Simulation summary

PBEsol+DMFT run on Nb2TiC3 in Immm finished: maximum PM-phase persistent d-shell moment = 0.042 Bohr magnetons, largest equal-time local magnetic moment of any d shell = 1.649 Bohr magnetons, m*/m_band = 1.060
r2SCAN run on BaPdCuIn in R3m finished: zz component of the In electric-field-gradient tensor in its principal axis system = 21.0 ×10²¹ V/m², asymmetry parameter of the electric field gradient at In = 0.00, size of the In NMR quadrupolar coupling CQ = 392 MHz, highest In NQR frequency = 65.4 MHz
r2SCAN run on GeTe2 in C2/c finished: atomic volume = 38 A^3/atom
r2SCAN run on HfNi2Si2 on Ge(001) finished: specific interface energy γi = 1.23 J/m2
PBEsol run on W4VN5 in P-6m2 finished: lowest optical phonon frequency at Γ (imaginary shown as negative) = 65.73 cm^-1, 300 K lattice-scattering resistivity in the basal plane = 32.64 μΩ cm, 300 K lattice-scattering resistivity along c = 54.23 μΩ cm, dimensionless electron–phonon coupling λel-ph = 1.264, electronic mean free path at T = 300 K = 2.411 nm
HSE06 run on Mg3VO4 in Cmmm finished: calculated electronic band gap = 3.2 eV
r²SCAN+rVV10 run on YAlS3 in Ama2 finished: 4d orbital population per Y atom (occupied states) = 1.7, 3p orbital population per Al atom (occupied states) = 1.6, 3p orbital population per S atom (occupied states) = 4.8, normalized first moment of the occupied S 3p projected density of states about the VBM = -1.79 eV
HSE06 run on m-zirconia, Al–Sc defect pair (Al_Zr–Sc_Zr) (remark: the host may rearrange around Al_Zr–Sc_Zr(0); the host may rearrange around Al_Zr(+1); the host may rearrange around Sc_Zr(+1)) finished: pairing energy (Fermi level at the host's own trapped hole's level, energy cost of separating the pair) = 0.59 eV
r2SCAN run on Ni5SiB in P4/nbm, (102) surface, no spin finished: workfunction = 4.7 eV
r²SCAN+rVV10 run on C16H9F4IN4O in P-1 finished: convex hull distance ΔE_hull = 389 meV atom⁻¹, cohesive energy Ec = 5.09 eV per atom, ρ_calc = 2.07 g/cc, E_form (SOC) = -0.189 eV per atom
r2SCAN run on Zn4TiW3O12 in Cm finished: formation energy from the elements = -2.1 eV per atom
r²SCAN+rVV10 run on InRuI6 in C2 finished: nearest-neighbour bond length d(Ru–I) = 2.69 angstrom, nearest-neighbour bond length d(In–I) = 2.91 angstrom
r2SCAN run on Cu9Cd3SnAs3S13 in R3 finished: modulus of rigidity = 26 GPa, Young's modulus = 68 GPa
TM run on MgTi3C in Pm-3m finished: formation energy from the elements = -0.4 eV per atom
r2SCAN run on BaPb2BrF5 in P4/nmm finished: average partial charge on barium by Bader partitioning = 1.75 e, average partial charge on lead by Bader partitioning = 1.50 e, average partial charge on bromine by Bader partitioning = -0.73 e, average partial charge on fluorine by Bader partitioning = -0.80 e
r2SCAN run on YFeC2 in Amm2 finished: magnetization M = 0.0 Bohr magnetons per atom
HSE06 run on wurtzite GaN in P63mc, As on N's site next to Mg on Ga's site (remark: As_N–Mg_Ga(+3) has rearranged away from the named sites; As_N–Mg_Ga can rearrange into a lower defect) finished: trap level Et − Ev (3+/0) = 0.43 eV, trap depth Ec − Et (3+/0) = 2.76 eV
r2SCAN run on Ni3InSn2 in P6/mmm finished: density of states at the Fermi level with spin-orbit coupling = 0.33 per eV per atom
r2SCAN run on ScIrSi3 in I4mm finished: bare plasma frequency ωpl = 4.01 eV, rms Fermi velocity ⟨v_F²⟩^(1/2) = 6.17 ×10⁵ m/s, electrical resistivity times electron MFP = 19.8 ×10⁻¹⁶ Ω m², plasma frequency along the direction where it is lowest = 3.85 eV, largest principal plasma frequency = 4.09 eV, figure of merit ρλ along the optimal transport axis = 18.7 ×10⁻¹⁶ Ω m²
r2SCAN run on a-In0.7Ca0.3O1.35/4H-SiC interface (remark: a learned potential made the glass) finished: volumetric mass density of the gate dielectric = 5.489 g/cc, optical dielectric constant of the insulator = 4.006
r2SCAN run on yellow-phase cesium tin iodide finished: atomic volume = 46 A^3/atom; vs experiment: volume 43.59 Å³/atom (300 K, diffraction)
r2SCAN run on Y2ScAlO in P4/mmm finished: 2p orbital population per O atom (occupied states) = 4.9, occupied O 2p band centre relative to EF = -6.66 eV
HSE06 with spin–orbit coupling run on BaAu2SiSe3S in P1 finished: undoped electrical conductivity over relaxation time along the best-conducting direction at 900 K = 0.00072 ×10¹⁸ per Ω m s, second-largest principal value of intrinsic σ/τ at 900 K = 0.00051 ×10¹⁸ per Ω m s, undoped conductivity-to-relaxation-time ratio in the third most conductive principal direction at 900 K = 0.00049 ×10¹⁸ per Ω m s
r²SCAN with spin–orbit coupling run on BaSrGeO4 in P212121, CB electrons finished: S at carrier concentration 1e+18 cm⁻³ and T = 900 K = -523 uV/K, S at carrier concentration 1e+19 cm⁻³ and T = 900 K = -327 uV/K, S at carrier concentration 1e+20 cm⁻³ and T = 900 K = -148 uV/K
r2SCAN run on Na2MnCr2Se6 in C2/m, T = 300 K finished: v_median of heat carriers along the axis of smallest κ = 0.84 km s⁻¹, median lifetime of phonons carrying heat along the worst-conducting direction = 5.6 ps
r²SCAN+rVV10 run on Cs3H2I3 in P-1 finished: atomic volume = 40 A^3/atom
r2SCAN run on Sc4Rh7Sn6 in Im-3m finished: orbital-resolved DOS at EF for Sc 3d (eV⁻¹ per Sc atom) = 0.59, orbital-resolved DOS at EF for Rh 4d (eV⁻¹ per Rh atom) = 0.40, orbital-resolved DOS at EF for Sn 5s (eV⁻¹ per Sn atom) = 0.028, orbital-resolved DOS at EF for Sn 5p (eV⁻¹ per Sn atom) = 0.25
r2SCAN run on Sc4NiCu2Ag in R-3m finished: D(EF) = 0.69 per eV per atom
r2SCAN run on Mo3As in Pm-3n, (211) face finished: surface energy = 1.9 J/m2
r²SCAN+rVV10 run on Na2MnSnSe4 in I-4 finished: valence-band separation Ev1 − Ev2 within the VBM spin channel = 0.41 eV
HSE12s run on SrZn2GaSi in I4mm, +0.8% uniaxial strain along [100] finished: calculated electronic band gap = 0.0 eV
PBEsol+DMFT at 600 K run on CuGeO3 in P21/c finished: magnetic-ion share of the DMFT DOS at the gap edge where that share is smaller (0 if gapless or if a wide band sets the gap) = 48 %